compound & space group & functional & remark & result & experiment \\
\hline
divanadium pentoxide & C2/m & GW (G₀W₀@r²SCAN) & - & calculated smallest direct band-gap energy Eg,dir 3.42 eV; quasi-particle pole strength at the valence band top 0.71; quasiparticle weight at the conduction band minimum 0.71 & V2O5 (Pmmn): smallest direct gap 2.3 eV (powder, diffuse reflectance) \\
CaThSi2O7 & C2 & r²SCAN & - & calculated smallest direct band-gap energy Eg,dir 5.27 eV; calculated band gap including spin-orbit coupling 5.25 eV & - \\
CsF₁₂Sc₃Tl₂ & R3̄m & HSE06 & - & calculated smallest direct band-gap energy Eg,dir 6.69 eV; calculated band gap including spin-orbit coupling 6.19 eV; calculated min. direct gap (incl. SOC) 6.19 eV & - \\
AlF₉In₂ & P321 & HSE06 & - & calculated smallest direct band-gap energy Eg,dir 7.12 eV; calculated band gap including spin-orbit coupling 6.98 eV & - \\
Ag3InF6 & P21/c & HSE06 & - & calculated smallest direct band-gap energy Eg,dir 2.73 eV; calculated band gap including spin-orbit coupling 2.65 eV & - \\
BiDy₃O₃ & P1̄ & HSE06 & 4f levels left out & calculated smallest direct band-gap energy Eg,dir 0.56 eV & - \\
AcCsO₄Ti & P2₁/m & HSE06 & - & calculated smallest direct band-gap energy Eg,dir 5.71 eV; calculated band gap including spin-orbit coupling 5.53 eV; calculated min. direct gap (incl. SOC) 5.71 eV & - \\
Cu2HgGeTe3S & Cm & HSE06 & - & calculated smallest direct band-gap energy Eg,dir 0.52 eV; volumetric mass density 6.39 g/cc; E_compound − E_competing phases 32 meV per atom & - \\
Mo₂S₃Se & P2₁/m & r²SCAN+rVV10 & - & calculated smallest direct band-gap energy Eg,dir 1.55 eV & - \\
GeIrS & P2₁/c & HSE06 & - & calculated smallest direct band-gap energy Eg,dir 1.57 eV & - \\
GaI₇S & Pc & HSEsol & - & calculated smallest direct band-gap energy Eg,dir 2.46 eV; calculated band gap including spin-orbit coupling 2.26 eV; volumetric mass density 4.29 g/cc; E_compound − E_competing phases 24 meV per atom & - \\
Ba₃Hf₂O₉Zr & P3̄m1 & HSE06 & - & calculated smallest direct band-gap energy Eg,dir 5.19 eV; calculated band gap including spin-orbit coupling 4.93 eV; calculated min. direct gap (incl. SOC) 5.06 eV & - \\